Computed values

* O3ScV (#62): HSE06 high-frequency dielectric constant 5.00, index of refraction 2.24, birefringence 0.207, reflectance in the transparent region below the gap 0.146, high-frequency polarizability α∞ 7.05 Å³ per formula unit
* LaB3O6 (P21/c): HSE06 high-frequency dielectric constant 3.37, index of refraction 1.84, birefringence 0.039, reflectance in the transparent region below the gap 0.087, high-frequency polarizability α∞ 9.58 Å³ per formula unit; vs measured: LaB3O6 (monoclinic, C2/c): refractive index 1.662 (single crystal, at 589 nm, least principal value)
* InMnO6Te (#7): r²SCAN+U and HSE06 high-frequency dielectric constant 4.52, ionic part of the relative permittivity 8.30, index of refraction 2.13, birefringence 0.180, reflectance in the transparent region below the gap 0.130, high-frequency polarizability α∞ 13.5 Å³ per formula unit
* As2Mn2Sr (#139): HSE06 high-frequency dielectric constant 10.2, index of refraction 3.19, birefringence 0.013, reflectance in the transparent region below the gap 0.273, high-frequency polarizability α∞ 19.6 Å³ per formula unit
* Al2Rb4S5 (#33): HSE06 high-frequency dielectric constant 3.33, index of refraction 1.82, birefringence 0.054, reflectance in the transparent region below the gap 0.085, high-frequency polarizability α∞ 32.8 Å³ per formula unit
* DyBi2O4I (P4/mmm): HSE06 high-frequency dielectric constant 5.68, index of refraction 2.38, birefringence 0.180, reflectance in the transparent region below the gap 0.167, high-frequency polarizability α∞ 21.5 Å³ per formula unit
* LuO4Ru (#14): r²SCAN and HSE06 high-frequency dielectric constant 7.29, ionic part of the relative permittivity 22.4, index of refraction 2.70, birefringence 0.278, reflectance in the transparent region below the gap 0.211, high-frequency polarizability α∞ 11.3 Å³ per formula unit
* AlBa2F7 (#15): HSE06 high-frequency dielectric constant 2.15, index of refraction 1.47, birefringence 0.012, reflectance in the transparent region below the gap 0.036, high-frequency polarizability α∞ 10.6 Å³ per formula unit
* K3NaRu2O8 (C2/c): HSE06 high-frequency dielectric constant 2.88, index of refraction 1.70, birefringence 0.023, reflectance in the transparent region below the gap 0.067, high-frequency polarizability α∞ 21.2 Å³ per formula unit
* AsNaO5Ti (#14): r²SCAN high-frequency dielectric constant 3.85, ionic part of the relative permittivity 12.3, index of refraction 1.96, birefringence 0.193, reflectance in the transparent region below the gap 0.106, high-frequency polarizability α∞ 11.2 Å³ per formula unit
* monoclinic MgO4W: HSE06 high-frequency dielectric constant 3.93, index of refraction 1.98, birefringence 0.187, reflectance in the transparent region below the gap 0.108, high-frequency polarizability α∞ 7.73 Å³ per formula unit; vs measured: refractive index 2.016 (at 1064 nm, middle principal value, prisms)
* Bi2ClEuO4 (#123): HSE06 high-frequency dielectric constant 4.95, index of refraction 2.22, birefringence 0.144, reflectance in the transparent region below the gap 0.144, high-frequency polarizability α∞ 18.6 Å³ per formula unit
* AsO3Sc (#160): r²SCAN high-frequency dielectric constant 3.75, ionic part of the relative permittivity 5.54, index of refraction 1.94, birefringence 0.126, reflectance in the transparent region below the gap 0.102, high-frequency polarizability α∞ 8.29 Å³ per formula unit
* Na2S2O7 (P-1): HSE06 high-frequency dielectric constant 2.22, index of refraction 1.49, birefringence 0.050, reflectance in the transparent region below the gap 0.039, high-frequency polarizability α∞ 9.63 Å³ per formula unit
* FNb2O7Ta (#65): r²SCAN (remark: has imaginary modes) high-frequency dielectric constant 5.73, index of refraction 2.39, birefringence 0.532, reflectance in the transparent region below the gap 0.169, high-frequency polarizability α∞ 19.4 Å³ per formula unit, ωLO,max 958 cm-1
* Ag3SSe3V (#160): HSE06 high-frequency dielectric constant 5.38, index of refraction 2.32, birefringence 0.030, reflectance in the transparent region below the gap 0.158, high-frequency polarizability α∞ 31.1 Å³ per formula unit
* Cs2F6Zr (#164): r²SCAN high-frequency dielectric constant 2.25, ionic part of the relative permittivity 5.26, index of refraction 1.50, birefringence 0.025, reflectance in the transparent region below the gap 0.040, high-frequency polarizability α∞ 12.4 Å³ per formula unit
* Fe2O9S2 (#12): r²SCAN+U and HSE06 high-frequency dielectric constant 3.37, ionic part of the relative permittivity 5.79, index of refraction 1.84, birefringence 0.054, reflectance in the transparent region below the gap 0.087, high-frequency polarizability α∞ 16.4 Å³ per formula unit
* N2O3Ti3 (#63): r²SCAN high-frequency dielectric constant 7.73, ionic part of the relative permittivity 31.9, index of refraction 2.78, birefringence 0.449, reflectance in the transparent region below the gap 0.222, high-frequency polarizability α∞ 15.1 Å³ per formula unit
* ErH3O3 (#176): r²SCAN high-frequency dielectric constant 3.14, index of refraction 1.77, birefringence 0.054, reflectance in the transparent region below the gap 0.078, high-frequency polarizability α∞ 5.78 Å³ per formula unit, ωLO,max 3804 cm-1
* Co2O11Se2V2 (#11): r²SCAN+U and HSE06 high-frequency dielectric constant 3.98, ionic part of the relative permittivity 5.51, index of refraction 2.00, birefringence 0.223, reflectance in the transparent region below the gap 0.110, high-frequency polarizability α∞ 26.4 Å³ per formula unit
* CsCl-type BrRb (#221): r²SCAN and r²SCAN+rVV10 high-frequency dielectric constant 2.79, ionic part of the relative permittivity 3.50, index of refraction 1.67, birefringence 0.000, reflectance in the transparent region below the gap 0.063, high-frequency polarizability α∞ 6.04 Å³ per formula unit; vs measured: BrRb (Fm-3m): refractive index 1.553 (single crystal, at 589 nm, 298 K); BrRb (rock-salt, Fm-3m): electronic permittivity 2.33 (square of optical refractive index)
* Zn3Te2S (Cc): r²SCANh high-frequency dielectric constant 6.77, lowest Γ-point optical vibrational wavenumber 51 cm-1, highest phonon frequency at Γ with the non-analytical term correction 313 cm-1
* FeO4Ru (#14): r²SCAN+U and HSE06 high-frequency dielectric constant 9.68, ionic part of the relative permittivity 31.2, index of refraction 3.11, birefringence 0.042, reflectance in the transparent region below the gap 0.264, high-frequency polarizability α∞ 11.2 Å³ per formula unit
* GdO6Y3 (#5): r²SCAN and HSE06 high-frequency dielectric constant 3.56, ionic part of the relative permittivity 9.34, index of refraction 1.89, birefringence 0.000, reflectance in the transparent region below the gap 0.094, high-frequency polarizability α∞ 16.6 Å³ per formula unit
* F3Sc (#221): BLYP high-frequency dielectric constant 2.21
* BiLiO4Pd2 (#129): r²SCAN high-frequency dielectric constant 8.43, ionic part of the relative permittivity 6.27, index of refraction 2.90, birefringence 0.248, reflectance in the transparent region below the gap 0.238, high-frequency polarizability α∞ 17.7 Å³ per formula unit
* FeGa2O12P3 (#5): HSE06 high-frequency dielectric constant 2.68, index of refraction 1.64, birefringence 0.047, reflectance in the transparent region below the gap 0.058, high-frequency polarizability α∞ 20.3 Å³ per formula unit
* S3SeZn4 (#215): HSE06 high-frequency dielectric constant 5.36, index of refraction 2.32, birefringence 0.000, reflectance in the transparent region below the gap 0.157, high-frequency polarizability α∞ 23.0 Å³ per formula unit
* IrO6Sr3Zn (#15): HSE06 high-frequency dielectric constant 4.41, index of refraction 2.10, birefringence 0.229, reflectance in the transparent region below the gap 0.126, high-frequency polarizability α∞ 19.0 Å³ per formula unit
* Cu3Er2S5Tl (#63): r²SCAN high-frequency dielectric constant 8.19, ionic part of the relative permittivity 10.6, index of refraction 2.86, birefringence 0.126, reflectance in the transparent region below the gap 0.232, high-frequency polarizability α∞ 36.7 Å³ per formula unit
* AsO6Y3 (#36): r²SCAN (remark: has imaginary modes) high-frequency dielectric constant 3.99, index of refraction 2.00, birefringence 0.027, reflectance in the transparent region below the gap 0.111, high-frequency polarizability α∞ 16.9 Å³ per formula unit, ωLO,max 728 cm-1